[r²SCAN] Ba4Ag3In (#25): volume = 37.6 Å³ per atom
[PET-MAD-S 1.6 (machine-learned potential)] Ba2LiCuAs2 (C2/m), 1 + 1 superlattice: volume = 30.2 Å³ per atom
[r²SCAN] ZnGa6GeP8 (#111): volume = 20.2 Å³ per atom
[r2SCAN+U] MgMnO2 (R-3m): volume = 10.1 Å³ per atom
[r²SCAN] La2Ni2Rh (Cmce): volume = 19.6 Å³ per atom
[GGA-PBEsol] Re6IrCo (#123): volume = 13.9 Å³ per atom
[r²SCAN] Ti6O2N (#162): volume = 12.1 Å³ per atom
[AM05] ZrCu3 (#194): volume = 14.1 Å³ per atom
[GGA-PBEsol] Cu2CdTiS2Se2 (Fmm2): volume = 21.0 Å³ per atom
[r2SCAN+rVV10] Ni5Sb (I4/mmm), no spin: volume = 12.6 Å³ per atom
[r²SCAN] Ru7Co (#225): volume = 13.2 Å³ per atom
[SevenNet-0 (machine-learned potential)] Co4Se5S3 (R3): volume = 15.6 Å³ per atom
[GGA-PBEsol] W2SiC (#44): volume = 12.6 Å³ per atom
[r²SCAN] Pt3AuInBi2Te (#156): volume = 22.7 Å³ per atom
[r2SCAN+rVV10] C2H7BaO8P (#14): volume = 10.2 Å³ per atom [lab value: volume = 10.58 Å³/atom (293 K, diffraction)]
[r2SCAN+rVV10] VMnIrRh (#47) (remark: doubtful): volume = 13.4 Å³ per atom
[r2SCAN+rVV10] Cs2KGdBr6 (#225): volume = 39.9 Å³ per atom
[r²SCAN] Ba2ZnMoO6 (Fm-3m): volume = 13.4 Å³ per atom
[SevenNet-0 (machine-learned potential)] TaW4MoAs6 (#156): volume = 18.1 Å³ per atom
[r²SCAN] GdPdPtIn (#186): volume = 20.5 Å³ per atom
[MACE-MPA-0 (machine-learned potential)] Pb3SnSSe3 (Cm): volume = 28.9 Å³ per atom
[rev-vdW-DF2] ordered In0.5Al0.5Pb (#123): volume = 27.2 Å³ per atom
[r²SCAN] Ti6Al2Ge (P-62m): volume = 16.8 Å³ per atom
[r²SCAN] CaRhGa2 (#62): volume = 18.7 Å³ per atom
[HSE] MnFeAl (#129) (remark: doubtful): volume = 14.2 Å³ per atom
[r²SCAN] Zr7Sn15TaMoO48 (#1): volume = 12.2 Å³ per atom
[r2SCAN+U+rVV10] LiCr3Cl8 (#166): volume = 21.2 Å³ per atom
[r²SCAN] Y2NiAg (#38): volume = 22.4 Å³ per atom
[r²SCAN] Rh8Ni (I4/mmm), at 4 GPa: volume = 13.3 Å³ per atom
[r²SCAN] Y2CuGa3 (#25): volume = 19.8 Å³ per atom
[MACE-MPA-0 (machine-learned potential)] Sc6ZrTa (Pmm2): volume = 22.5 Å³ per atom
[r²SCAN] Zn2Ga8Sn (#65): volume = 20.1 Å³ per atom